Simulation summary

Compound, Symmetry, Case, Method, Remark, Average volume per atom [Å3/atom], observed
ordered ScNb3As0.5P1.5, "Amm2, orthorhombic", -, PET-OMAD-S (machine-learned potential), -, 16.4, -
ordered Ba0.5Sr0.5Se0.75Te0.25, "I4/mmm, tetragonal", at 4 GPa, HSE06 hybrid DFT, -, 32.7, -
MgNi2(PO4)2, C2/c, -, r²SCAN+U, -, 10.8, -
ordered CdTe0.2S0.8, "R3m, rhombohedral", -, r²SCAN+rVV10, -, 26.8, -
Y4PSbBi2, P2/m, -, r2SCAN meta-GGA, -, 28.8, -
MgGa2SnAs4, "I-42m, tetragonal", -, r²SCAN+rVV10, -, 24.8, -
BaOs2Si2, "Fddd, orthorhombic", -, revTPSS, -, 20.1, -
BaCaNi3Ge2, "Pmma, orthorhombic", -, r2SCAN meta-GGA, -, 20.0, -
Ti6WFe5, Immm, -, r2SCAN meta-GGA, -, 13.9, -
RuWO6, "P21, monoclinic", -, r²SCAN+rVV10, -, 12.3, -
Ta3Au, Cmmm, -, EAM (force field), doubtful: it relaxed to a cell whose proportions differ from the given one's by over 8%, 18.2, Ta3Au (Pm-3n): volume = 17.78 Å³/atom (diffraction)
ordered In0.375Ga0.625As, "R3m, rhombohedral", R3m order with 25% unlike pairs, PET-OMAD-S (machine-learned potential), -, 24.8, -
YSnSe, "I4/mmm, tetragonal", -, r²SCAN+rVV10, -, 25.1, -
Sr3Ag3Zn, "C2/m, monoclinic", -, r2SCAN meta-GGA, -, 28.8, -
Ba2Cu3Ga, "Pmm2, orthorhombic", -, DFT (PBEsol), -, 24.2, -
suanite (Mg2B2O5), -, -, r2SCAN meta-GGA, -, 9.5, volume = 9.51 Å³/atom (diffraction)
Na2SrI2Br2, C2/m, -, r²SCAN+rVV10, -, 34.7, -
cubic NiO, -, +1.6% biaxial strain in the (001) plane, r2SCAN meta-GGA, not the ground state, 9.4, unstrained NiO (Fm-3m): volume = 9.11 Å³/atom (diffraction)
ScMgTi2N, P4/mmm, -, r2SCAN meta-GGA, -, 15.8, -
Ag2HfTiO5, "Cmcm, orthorhombic", -, r2SCAN meta-GGA, -, 15.2, -
ZrPt2Se6, "C2/m, monoclinic", -1.2% biaxial strain in the (001) plane, PET-MAD-S 1.6+D3(BJ) (machine-learned potential), -, 22.2, -
C6H6B2O4F2, P-1, -, r²SCAN+rVV10, -, 8.8, "volume = 9.34 Å³/atom (100 K, diffraction)"
Na3PaPu2N6, "C2/m, monoclinic", -, r2SCAN meta-GGA, -, 15.0, -
CrSiTe3, "R-3, rhombohedral", -, r²SCAN+rVV10, -, 27.9, -